1. CrRhGeO6 [P42nm], at 600 K: r²SCAN+U κL,a 14 W/(m K), b-direction phonon thermal conductivity kph 14 W/(m K), c-axis lattice thermal conductivity 17 W/(m K)
2. AlSe [C2/m], at 600 kelvin: r²SCAN+rVV10 lattice contribution to the thermal conductivity 3.4 W/(m K), lattice contribution to thermal conductivity in the isotopically pure limit 3.4 W/(m K), κph with boundary scattering for 100 nm grains 2.5 W/(m K), thermal diffusivity of the lattice 2.1 mm²/s, constant-volume heat capacity 1.60 MJ/(m³ K), anharmonic phonon line width in % of frequency (heat-capacity-weighted average) 2.0
3. MnSbSe₄ [C2/m], at 600 kelvin: r²SCAN+rVV10 (remark: metallic, and in good metals electrons carry most of the heat; the lattice part leaves out scattering by electrons, so may be too high) lattice contribution to the thermal conductivity 3.4 W/(m K), lattice contribution to thermal conductivity in the isotopically pure limit 3.4 W/(m K), κph with boundary scattering for 100 nm grains 2.6 W/(m K), thermal diffusivity of the lattice 2.0 mm²/s, constant-volume heat capacity 1.71 MJ/(m³ K), anharmonic phonon line width in % of frequency (heat-capacity-weighted average) 2.4
4. Ba₂Ca₂BiAsO [I4mm], at 300 kelvin: r²SCAN+rVV10 κL,a 3.4 W/(m K), b-direction phonon thermal conductivity kph 3.4 W/(m K), c-axis lattice thermal conductivity 1.5 W/(m K)
5. Sr₂Ca₂As₂O [I4/mmm], at 300 kelvin: r²SCAN+rVV10 κL,a 4.7 W/(m K), b-direction phonon thermal conductivity kph 4.7 W/(m K), c-axis lattice thermal conductivity 3.3 W/(m K)
6. rutile CoF₂, at 300 kelvin: r²SCAN+U κL,a 8.6 W/(m K), b-direction phonon thermal conductivity kph 8.6 W/(m K), c-axis lattice thermal conductivity 14 W/(m K)
7. ZnTe, at 300 kelvin: r²SCAN+rVV10 lattice contribution to the thermal conductivity 21 W/(m K), lattice contribution to thermal conductivity in the isotopically pure limit 22 W/(m K), κph with boundary scattering for 100 nm grains 6.9 W/(m K), thermal diffusivity of the lattice 15 mm²/s, constant-volume heat capacity 1.42 MJ/(m³ K), anharmonic phonon line width in % of frequency (heat-capacity-weighted average) 1.1; vs measured: thermal conductivity 0.18 W/(cm K) (300 K, lattice part)
8. CaAuAs [P6₃/mmc], at 300 kelvin: DFT-r2SCAN (remark: metallic, and in good metals electrons carry most of the heat; the lattice part leaves out scattering by electrons, so may be too high) lattice contribution to the thermal conductivity 1.8 W/(m K), lattice contribution to thermal conductivity in the isotopically pure limit 1.8 W/(m K), κph with boundary scattering for 100 nm grains 1.3 W/(m K), thermal diffusivity of the lattice 0.99 mm²/s, constant-volume heat capacity 1.79 MJ/(m³ K), anharmonic phonon line width in % of frequency (heat-capacity-weighted average) 3.5
9. Sr₂FeTaO₆ [P2₁/c], at 600 kelvin: r²SCAN+U κL,a 2.1 W/(m K), b-direction phonon thermal conductivity kph 2.2 W/(m K), c-axis lattice thermal conductivity 1.9 W/(m K)
10. CaAg₂O₄ [I4₁/a], at 600 kelvin: DFT-r2SCAN κL,a 5.2 W/(m K), b-direction phonon thermal conductivity kph 5.2 W/(m K), c-axis lattice thermal conductivity 6.0 W/(m K)
11. NiSi₃P₄ [I4̄2m], at 300 kelvin: DFT-r2SCAN κL,a 49 W/(m K), b-direction phonon thermal conductivity kph 49 W/(m K), c-axis lattice thermal conductivity 42 W/(m K); vs measured: thermal conductivity 10 W/(m K) (polycrystal, 300 K, PPMS thermal transport option)
12. BaVS3 [Cc], at 600 K: DFT-r2SCAN lattice contribution to the thermal conductivity 0.67 W/(m K), lattice contribution to thermal conductivity in the isotopically pure limit 0.67 W/(m K), κph with boundary scattering for 100 nm grains 0.62 W/(m K), thermal diffusivity of the lattice 0.39 mm²/s, constant-volume heat capacity 1.70 MJ/(m³ K), anharmonic phonon line width in % of frequency (heat-capacity-weighted average) 7.0
13. NiMnP₂O₇ [C2], at 300 kelvin: r²SCAN+U κL,a 1.5 W/(m K)
14. Ba₃Ti₂O₇ [Fmm2], at 300 kelvin: DFT-r2SCAN κL,a 5.0 W/(m K), b-direction phonon thermal conductivity kph 2.8 W/(m K), c-axis lattice thermal conductivity 4.4 W/(m K)
15. MgPdO₃ [R3c], at 600 kelvin: DFT-r2SCAN lattice contribution to the thermal conductivity 16 W/(m K), lattice contribution to thermal conductivity in the isotopically pure limit 16 W/(m K), κph with boundary scattering for 100 nm grains 9.9 W/(m K), thermal diffusivity of the lattice 4.2 mm²/s, constant-volume heat capacity 3.67 MJ/(m³ K), anharmonic phonon line width in % of frequency (heat-capacity-weighted average) 1.3
16. YAlS₃ [Pnma], at 600 kelvin: DFT-r2SCAN lattice contribution to the thermal conductivity 1.4 W/(m K), lattice contribution to thermal conductivity in the isotopically pure limit 1.4 W/(m K), κph with boundary scattering for 100 nm grains 1.3 W/(m K), thermal diffusivity of the lattice 0.69 mm²/s, constant-volume heat capacity 2.09 MJ/(m³ K), anharmonic phonon line width in % of frequency (heat-capacity-weighted average) 6.7
17. Mg₂ScNbO₆ [R3], at 300 kelvin: DFT-r2SCAN lattice contribution to the thermal conductivity 8.8 W/(m K), lattice contribution to thermal conductivity in the isotopically pure limit 8.8 W/(m K), κph with boundary scattering for 100 nm grains 5.5 W/(m K), thermal diffusivity of the lattice 3.1 mm²/s, constant-volume heat capacity 2.83 MJ/(m³ K), anharmonic phonon line width in % of frequency (heat-capacity-weighted average) 1.6
18. Sc₂S₃ [P3̄m1], at 600 kelvin: r²SCAN+rVV10 lattice contribution to the thermal conductivity 3.3 W/(m K), lattice contribution to thermal conductivity in the isotopically pure limit 3.4 W/(m K), κph with boundary scattering for 100 nm grains 2.6 W/(m K), thermal diffusivity of the lattice 1.8 mm²/s, constant-volume heat capacity 1.87 MJ/(m³ K), anharmonic phonon line width in % of frequency (heat-capacity-weighted average) 3.5
19. Mg₂Mn(PO₄)₂ [P2₁/c], at 600 kelvin: r²SCAN+U κL,a 3.1 W/(m K), b-direction phonon thermal conductivity kph 2.5 W/(m K), c-axis lattice thermal conductivity 3.1 W/(m K)
20. La₂Mo₃O₁₂ [C2/c], at 300 kelvin: DFT-r2SCAN lattice contribution to the thermal conductivity 1.4 W/(m K), lattice contribution to thermal conductivity in the isotopically pure limit 1.4 W/(m K), κph with boundary scattering for 100 nm grains 1.2 W/(m K), thermal diffusivity of the lattice 0.68 mm²/s, constant-volume heat capacity 2.06 MJ/(m³ K), anharmonic phonon line width in % of frequency (heat-capacity-weighted average) 3.3
21. MgCr₅Se₈ [F4̄3m], at 600 kelvin: DFT-r2SCAN (remark: metallic, and in good metals electrons carry most of the heat; the lattice part leaves out scattering by electrons, so may be too high) lattice contribution to the thermal conductivity 2.1 W/(m K), lattice contribution to thermal conductivity in the isotopically pure limit 2.1 W/(m K), κph with boundary scattering for 100 nm grains 1.6 W/(m K), thermal diffusivity of the lattice 1.1 mm²/s, constant-volume heat capacity 1.88 MJ/(m³ K), anharmonic phonon line width in % of frequency (heat-capacity-weighted average) 2.6
22. Li₂Ag₂TiS₄ [I4̄2m], at 300 kelvin: DFT-r2SCAN lattice contribution to the thermal conductivity 1.6 W/(m K), lattice contribution to thermal conductivity in the isotopically pure limit 1.6 W/(m K), κph with boundary scattering for 100 nm grains 0.96 W/(m K), thermal diffusivity of the lattice 0.91 mm²/s, constant-volume heat capacity 1.76 MJ/(m³ K), anharmonic phonon line width in % of frequency (heat-capacity-weighted average) 5.6
23. AgCu₂NbSe₄ [P4̄2m], at 600 kelvin: r²SCAN+rVV10 lattice contribution to the thermal conductivity 1.8 W/(m K), lattice contribution to thermal conductivity in the isotopically pure limit 1.8 W/(m K), κph with boundary scattering for 100 nm grains 1.1 W/(m K), thermal diffusivity of the lattice 1.0 mm²/s, constant-volume heat capacity 1.70 MJ/(m³ K), anharmonic phonon line width in % of frequency (heat-capacity-weighted average) 5.2
24. Ag₂MgSiS₄ [I4̄], at 300 kelvin: DFT-r2SCAN κL,a 0.73 W/(m K), b-direction phonon thermal conductivity kph 0.73 W/(m K), c-axis lattice thermal conductivity 0.64 W/(m K)